compound & space group & case & measured & theory & remark & result \\
\hline
Cu₂ZnTiS₄ & P222, No. 16 & - & - & r2SCAN & - & volume 20.3 Å3/atom \\
zincblende ZnSe & - & +2.4% biaxial strain in (001), no Poisson relaxation & - & PBE & - & lowest optical-branch frequency at the BZ center (negative for an imaginary mode) 195.0 cm^-1 \\
YCrO₃ & Pnma, No. 62 & - & - & PBE+U & - & magnetic moment 0.00 Bohr magnetons per atom \\
Mg₂Cd & I4/mmm, No. 139 & - & - & r2SCAN & - & solar absorptance of a flat surface 12 %; −Re(ε)/Im(ε) at a wavelength of 633 nm 2.66; R(633 nm) 89 %; luminous transmittance in daylight (10 nm film) 21 %; reflectance difference between polarizations at 633 nm 3 points; intermediate principal plasma energy normalized to the largest 0.95 \\
hexagonal close-packed Li & - & - & volume 21.34 Å³/atom (78 K, diffraction) & PBEsol & - & volume 20.2 Å3/atom \\
CrOCl & Pmmn, No. 59 & - & - & r2SCAN+rVV10 & - & E_exfol 15.1 meV/Å² \\
CdZnSe₂ & P4̄m2, No. 115 & - & - & r2SCAN+SOC & doubtful: it includes the strain energy of another functional's geometry & E_form -0.78 eV/atom \\
CuTe₂ & Pa3̄, No. 205 & - & - & PBEsol & - & ξ_0 (clean limit) 387 nm; product λ⟨ω²⟩ of EPC constant and mean square phonon frequency 69 meV²; superconducting gap anisotropy on the Fermi surface 34 %; λ_L (clean limit) 70 nm; ω_ln 9.6 meV \\
NaScO₂ & I4₁/amd, No. 141 & - & - & HSE06 & - & calculated lowest direct bandgap 5.32 eV \\
alpha-SnSe & Pnma, No. 62 & - & band gap 0.9 eV (Pnma, indirect) & HSE06 & - & calculated electronic band gap 0.88 eV \\
NaCl-type LiH & - & [110], [001] shear strain component = +3.6% & unstrained LiH (Fm-3m): static permittivity 13.2 (298 K, lithium-6 isotope) & PBEsol & - & static relative permittivity 14.0 \\
SrPd₂H₂ & I4̄m2, No. 119 & - & - & PBEsol & - & volume 13.4 Å3/atom \\